Measured properties

As measured, BaS (rock-salt, Fm-3m, 8 atoms per cell) is found to have a unit cell volume of 260 Å³.

As measured, BeF2 (I-43m, 36 atoms per cell, diffraction) is found to have a unit cell volume of 621 Å³.

As measured, V3S (I-42m, 32 atoms per cell, diffraction) is found to have a unit cell volume of 412 Å³.

AsH4NO2 (P21/c, Z = 4, 293 K, diffraction) was studied experimentally, and its unit cell volume equals 314 Å³.